Calculated properties

antifluorite Mg$_{2}$Si
functional: r2SCANh
isotropic shear modulus: 52.3 GPa
polycrystalline elastic modulus E: 121 GPa
isotropic Poisson's ratio: 0.159
elastic stiffness constant C$_{11}$: 131 GPa
elastic stiffness constant C$_{12}$: 23.4 GPa
elastic stiffness constant C$_{13}$: 23.4 GPa
lab value: shear modulus 47.6 GPa (single crystal, isotropic average of measured single-crystal elastic constants), Young's modulus 110 GPa (resonant ultrasound), Poisson's ratio 0.18, C11 121 GPa, C12 22 GPa

cubic TlMnCl$_{3}$
functional: vdW-DF2
isotropic shear modulus: 15.5 GPa
polycrystalline elastic modulus E: 40.3 GPa
isotropic Poisson's ratio: 0.303
elastic stiffness constant C$_{11}$: 53.8 GPa
elastic stiffness constant C$_{12}$: 24.4 GPa
elastic stiffness constant C$_{13}$: 24.4 GPa